First-principles data

formula & space group & measured & method & remark & result \\
\hline
B2 RuGa & No. 221 & formation enthalpy -70.8 kJ/mol (powder, high-temperature direct synthesis calorimetry) & DFT (r2SCAN) & - & E_form -0.33 eV atom⁻¹ \\
stannite copper cadmium germanium sulfide & - & - & DFT-PBEsol & - & B_0 80 GPa \\
intermetallic SrAu3Sn & No. 129 & - & GAM & - & computed VBM–CBM gap 0.00 eV \\
sodium orthophosphate (Na3PO4) & No. 121 & - & DFT-PBEsol & - & lowest optical phonon frequency at Γ (imaginary shown as negative) 129.2 cm^-1 \\
hexagonal Li2O2 & P63/mmc & optical gap 3.0 eV (powder, 295 K, UV/Vis diffuse reflectance) & GW (G0W0@r²SCAN) & - & computed VBM–CBM gap 6.14 eV \\
barium strontium tantalum oxide (BaSrTa2O7) & No. 71 & - & the study of doping limits (r²SCAN, against HSE06's band edges) & - & E_pin(p-type) − E_VBM 1.18 eV \\
C15H11BF2N2 & No. 15 & - & r²SCAN+rVV10 & - & E_form -0.27 eV atom⁻¹ \\
C6H6N2OSe2 & No. 4 & - & DFT (LDA) & doubtful: it includes the strain energy of another functional's geometry & E_form -0.04 eV atom⁻¹ \\